First-principles data

Calculations on Sc3Ru5Si2 (P4/mbm) with r2SCAN yield an energy above hull of 17 meV/atom, a cohesive energy of 5.98 eV/atom, a states at Fermi level of 0.72 per eV per atom, an unenhanced Sommerfeld coefficient of 16.9 mJ/(mol K²) and a density of 7.50 g/cm³.
Calculations on La2ScMg3 (#123) with r2SCAN yield an energy above hull of 45 meV/atom, a cohesive energy of 2.91 eV/atom, a states at Fermi level of 0.89 per eV per atom, an unenhanced Sommerfeld coefficient of 12.60 mJ/(mol K²) and a density of 3.83 g/cm³.
Calculations on ordered LiHg0.2Cd0.8 (#123) with r2SCAN yield an energy above hull of 16 meV/atom, a cohesive energy of 1.53 eV/atom, a states at Fermi level of 0.31 per eV per atom, an unenhanced Sommerfeld coefficient of 1.44 mJ/(mol K²), a density of 6.38 g/cm³ and a formation energy with spin-orbit coupling of -0.280 eV/atom.
With r2SCAN, harmonic, we obtain for Ni7PdSn8 (#2) a vibrational entropy at 298 K by r2SCAN of 568 J/(mol K), a highest phonon at Γ without the LO shift by r2SCAN of 265 cm⁻¹, a most imaginary phonon (negative, or 0 if there is none) by r2SCAN of 0 cm⁻¹, a lowest optical phonon at Γ (negative if imaginary) by r2SCAN of 64 cm⁻¹, a mean phonon frequency by r2SCAN of 151 cm⁻¹ and a zero-point energy by r2SCAN of 28.0 meV per atom.
Calculations on LaRhGe3 (#107) with PBEsol+DMFT yield an electronic heat capacity coefficient γ of 3.950 mJ/(mol K²). When it is measured, the Sommerfeld coefficient is 4.92 mJ/(mol K²) (by heat capacity, on a single crystal).
With r2SCAN, we obtain for Sr3TeO6 (#14) an isochoric heat capacity (50 K) of 43 J/(mol K), an isochoric heat capacity (100 K) of 99 J/(mol K), an isochoric heat capacity (200 K) of 166 J/(mol K), an isochoric heat capacity (298 K) of 200 J/(mol K), an isochoric heat capacity (600 K) of 234 J/(mol K) and an isochoric heat capacity (1000 K) of 244 J/(mol K).
Calculations on NbVMo2Se6Te2 (#44) with PBEsol+DMFT yield an electronic heat capacity coefficient γ of 30.07 mJ/(mol K²).
Calculations on V6MoTc2 (#164) with PET-OMat corrected by r2SCAN, by thermodynamic integration yield a melting point by a potential corrected by DFT of 1922 K, a heat of fusion by a potential corrected by DFT of 355.5 kJ/mol and a change of volume on melting by a potential corrected by DFT of 4.8 %.
With PBEsol+DMFT, we obtain for a two-dimensional structure of RhNi3Se8 (#164) (1-layer) an electronic heat capacity coefficient γ of 6.42 mJ/(mol K²).
With r2SCAN, we obtain for Y2Hf5Ir3 (Cmc21) an energy above hull of 38 meV/atom, a cohesive energy of 6.86 eV/atom, a states at Fermi level of 0.80 per eV per atom, an unenhanced Sommerfeld coefficient of 18.8 mJ/(mol K²), a density of 12.73 g/cm³ and a formation energy with spin-orbit coupling of -0.727 eV/atom.
Calculations on Ni5Cu5Zn2 (#12) with r2SCAN yield an energy above hull of 55 meV/atom, a cohesive energy of 3.84 eV/atom, a states at Fermi level of 0.52 per eV per atom, an unenhanced Sommerfeld coefficient of 14.8 mJ/(mol K²) and a density of 9.16 g/cm³.
Calculations on Sc12Ti3Fe5Ni3Be (#160) (double counting: fixed, bands: pbesol, kelvin: 600) with PBEsol+DMFT at 600 K with a fixed double counting yield a magnetic ions' share of the states at the poorer edge of the gap by DMFT, taken as 0 if there is no gap or a wide band sets it of 0.00 % and an electronic heat capacity coefficient by DMFT of 79 mJ/(mol K²).
Calculations on Ta2Fe3Ga (#194) with PBEsol+DMFT yield an electronic heat capacity coefficient γ of 86.88 mJ/(mol K²).
With PBEsol+DMFT, we obtain for Ti2Co3Al (#123) (under biaxial strain of -1.5% in the (001) plane) an electronic heat capacity coefficient γ of 27.822 mJ/(mol K²).
With r2SCAN, we obtain for FeNi5Pt2 (Pbam) an energy above hull of 2 meV/atom, a cohesive energy of 5.08 eV/atom, a states at Fermi level of 0.71 per eV per atom, an unenhanced Sommerfeld coefficient of 13.36 mJ/(mol K²), a density of 12.73 g/cm³ and a formation energy with spin-orbit coupling of -0.160 eV/atom.
Calculations on the (001) surface of VP4 (C2/c) (5.4 Å film) with PBEsol+DMFT yield an electronic heat capacity coefficient γ of 12.185 mJ/(mol K²).